{"compound": "trigonal Cl6ErKSn", "space_group": "P312", "method": "r²SCAN+rVV10 shifted to the HSE06 gap", "refractive index extrapolated to infinite wavelength": 1.81, "electronic contribution to the dielectric constant": 3.26, "RI at 589 nm": 1.85, "static electronic birefringence": 0.061, "Δn at 589 nm": 0.070, "V_d": 23}
{"compound": "monoclinic Ge4La3Pt2", "space_group": "C2/m", "method": "r²SCAN", "La-5d N(E_F) per eV per La atom": 0.65, "La-4f N(E_F) per eV per La atom": 0.095, "Pt-5d N(E_F) per eV per Pt atom": 0.26, "Ge-4s N(E_F) per eV per Ge atom": 0.027, "Ge-4p N(E_F) per eV per Ge atom": 0.34}
{"compound": "tetragonal AsPd4", "space_group": "P-42_1c", "system": "(101) slab, thickness t = 7.6 Å", "method": "WC", "remark": "doubtful: it includes the strain energy of another functional's geometry", "surface energy [J/m2]": 1.59}
{"compound": "cubic CuF6K2Na", "space_group": "Fm-3m", "method": "r²SCAN", "V_zz(F) [×10²¹ V/m²]": 12.1, "fluorine electric field gradient (EFG) asymmetry parameter": 0.00}
{"compound": "austenitic GaMnNi2", "system": "(110) slab, outermost layer GaMnNi2, subsurface GaMnNi2", "method": "r²SCAN", "site-projected magnetic moment of the outermost Ni atoms [Bohr magnetons]": 0.49, "site-projected magnetic moment of the outermost Mn atoms [Bohr magnetons]": 4.01}
{"compound": "monoclinic C10H10N2S6Zn", "space_group": "C2/c", "system": "O substitutional on N (O_N)", "method": "r²SCAN+rVV10 with HSE06 band edges", "trap level E_t − E_v (0/+) [eV]": 1.15, "trap depth E_c − E_t (0/+) [eV]": 2.15, "trap level E_t − E_v (-/0) [eV]": 2.42, "trap depth E_c − E_t (-/0) [eV]": 0.88}
{"compound": "orthorhombic Cd3S2Te", "space_group": "Fdd2", "system": "N substitutional on S (N_S), Wyckoff site 8a, x = 0, y = 0, z = 0.64", "method": "r²SCAN+rVV10 with HSE06 band edges", "remark": "further charges may be stable", "trap level E_t − E_v (-/0) [eV]": 0.34, "trap depth E_c − E_t (-/0) [eV]": 1.33}
{"compound": "monoclinic F5GeV", "space_group": "C2/c", "method": "HSE", "computed smallest direct gap [eV]": 3.15}
{"compound": "tetragonal Am2Cs2O7Ra", "space_group": "I4/mmm", "method": "r²SCAN", "energy above the convex hull [meV per atom]": 0.0, "cohesive energy per atom [eV/atom]": 4.79, "ρ [g cm⁻³]": 8.01, "energy of formation including the spin-orbit interaction [eV/atom]": -2.615}
{"compound": "tetragonal BaGaInRh2", "space_group": "P4/nmm", "method": "r²SCAN", "shortest Rh–Ga distance [angstrom]": 2.52, "shortest Rh–In distance [angstrom]": 2.73, "shortest Ba–Rh distance [angstrom]": 3.35}
{"compound": "rhombohedral indium monoselenide (0001) on silver(III) oxide (010), lattice match 2", "method": "r²SCAN+rVV10 with HSE06 band edges", "valence band lineup (film measured from the substrate) [eV]": 0.618, "conduction band lineup (film measured from the substrate) [eV]": 0.0409}
{"compound": "Zr2NbMoC4", "space_group": "R3m", "method": "r²SCAN", "reflectance dip wavelength [nm]": 460, "dip reflectivity R_dip [%]": 38}
{"compound": "CsLiCdTeSe", "space_group": "C2221", "method": "GGA-PBEsol", "atomic volume [Å^3/atom]": 30.2}
{"compound": "monoclinic lanthanum orthoantimonate", "space_group": "C2/c", "method": "r²SCAN", "specific heat at constant volume at 298 K [J/(g K)]": 0.357}
{"compound": "cubic TaTc", "space_group": "Pm-3m", "system": "positive charge carriers (holes)", "method": "r²SCAN with spin–orbit coupling", "remark": "The undoped crystal's own electrons and holes change the coefficient by 10 μV/K or more up to 10²¹ per cm³ at 300 K, up to 10²¹ at 600 K and up to 10²¹ at 900 K, and the second set's often at heavier doping and lower temperature too. Those values hang on the overlap, and on giving electrons and holes the same relaxation time. HSE06 gives these bands no gap", "thermopower S with 1e+18 carriers/cm³ at 900 K [uV/K]": 9, "thermopower S with 1e+19 carriers/cm³ at 900 K [uV/K]": 9, "thermopower S with 1e+20 carriers/cm³ at 900 K [uV/K]": 9, "thermopower S with 1e+21 carriers/cm³ at 900 K [uV/K]": 10}
{"compound": "monoclinic Mo3TiVW", "space_group": "P2_1/m", "method": "r²SCAN", "shortest V–Mo distance [angstrom]": 2.65, "smallest molybdenum–molybdenum separation d_min [angstrom]": 2.66, "shortest W–Mo distance [angstrom]": 2.68, "shortest Ti–Mo distance [angstrom]": 2.73}
{"compound": "triclinic BaN3W", "space_group": "P1", "system": "neutral Ba vacancy defect (Vac_Ba) (site 1 of 2), 30-atom supercell", "method": "r²SCAN", "average outward displacement of the defect's nearest neighbors [angstrom]": 0.102, "maximum host-atom displacement Δr_max [angstrom]": 0.232}
{"compound": "tetragonal ordered Ba0.25Sr0.75TiO3", "space_group": "I4mm", "system": "Ti vacancy defect (Vac_Ti)", "method": "r²SCAN with HSE06 band edges", "remark": "further charges may be stable; By its imaginary polar vibration the perfect crystal would distort at 0 K, and these numbers are for the undistorted form", "unpaired-electron count n_unp at a net charge of +2": 0.00, "unpaired-electron count n_unp at a net charge of +1": 1, "unpaired-electron count n_unp at a net charge of -4": 0.00}
{"compound": "tetragonal ordered Rb0.5K1.5O", "space_group": "P-4m2", "method": "r²SCAN with spin–orbit coupling", "spin splitting of the valence band [meV]": 0.00, "conduction-band spin splitting [meV]": 0.00}
{"compound": "InRh3O6", "space_group": "Cmmm", "method": "r²SCAN", "V_zz(In) [×10²¹ V/m²]": 17.0, "indium electric field gradient (EFG) asymmetry parameter": 0.24, "unsigned quadrupole coupling constant (QCC) of In [MHz]": 317, "highest-frequency In NQR line [MHz]": 52.5}
{"compound": "orthorhombic barium magnesium tetrafluoride", "space_group": "Cmc2_1", "method": "MS2", "formation energy [eV/atom]": -3.72}
{"compound": "Na2CeSnBr8", "space_group": "P2/m", "method": "r²SCAN+rVV10", "Ce 5d orbital occupancy per atom": 1.7, "Sn 5s orbital occupancy per atom": 1.7, "barycentre of the filled part of the Sn 5s band referenced to the Fermi energy [eV]": -5.76, "Sn 5p orbital occupancy per atom": 1.6}
{"compound": "γ-barium metaphosphate", "method": "HSE", "computed smallest direct gap [eV]": 7.55, "computed band gap with SOC [eV]": 7.55}
{"compound": "α-stannous selenide", "system": "(101) slab, outermost layer half a layer of Sn, subsurface Sn, from the bulk band edges", "method": "r²SCAN+rVV10", "valence band maximum below the vacuum level [eV]": 4.75, "expt.": "SnSe (orthorhombic (GeS-type, Pnma)): surface ionisation energy = 4.92 eV ((100) face, XPS secondary cut-off)"}
{"compound": "monoclinic Au2HfTe3", "space_group": "C2/m", "method": "r²SCAN+rVV10 shifted to the HSE06 gap", "refractive index extrapolated to infinite wavelength": 3.80, "electronic contribution to the dielectric constant": 14.5, "RI at 589 nm": 4.16, "static electronic birefringence": 0.295, "Δn at 589 nm": 0.432, "photon energy hν at the 1 per micron onset of direct absorption [eV]": 1.11}
{"compound": "hexagonal AlCOSc", "space_group": "P6_3mc", "system": "Al vacancy defect (Vac_Al), in the growth limit that most favours this defect", "method": "r²SCAN with HSE06 band edges", "remark": "further charges may be stable", "energy of formation for net charge -3 with the electron chemical potential at the VBM [eV]": 8.83}
{"compound": "RbPH", "space_group": "P1", "method": "r²SCAN+rVV10", "effective mass of electrons at an angle of 9° to the crystallographic a axis [m₀]": 0.48, "effective electron mass at 12° to the [1−1−1] direction [m₀]": 0.56, "effective electron mass at 3° to the [01−1] direction [m₀]": 0.60}
{"compound": "hexagonal Mg3SrZn3", "space_group": "P6_3/m", "method": "r²SCAN", "density of states at the Fermi level [per eV per atom]": 0.52}
{"compound": "RhNi3Al4", "space_group": "P4/mmm", "system": "Co substituting for Ni (site 1 of 2), 1 in 12", "method": "optB88-vdW", "remark": "doubtful: it includes the strain energy of another functional's geometry", "energy of substitution [eV]": 0.13}
{"compound": "ferroelectric LiTaO3", "space_group": "R3c", "system": "interstitial P, in the growth that favours it most", "method": "r²SCAN with HSE06 band edges", "formation energy ΔE_f with the Fermi level at the center of the bandgap [eV]": -0.88}
{"compound": "rhombohedral CuN2Nb", "space_group": "R-3m", "method": "r²SCAN+rVV10", "ρ [g cm⁻³]": 6.23, "cohesive energy per atom [eV/atom]": 5.74}
{"compound": "tetragonal In5Li2", "space_group": "P4/mbm", "method": "r²SCAN", "Drude plasma frequency [eV]": 6.72, "root mean square (RMS) electron velocity on the Fermi surface [×10⁵ m/s]": 10.2, "ρλ [×10⁻¹⁶ Ω m²]": 11.9, "minimum plasma frequency [eV]": 6.49, "largest intraband plasma frequency [eV]": 7.17, "figure of merit ρλ along the optimal transport axis [×10⁻¹⁶ Ω m²]": 10.4}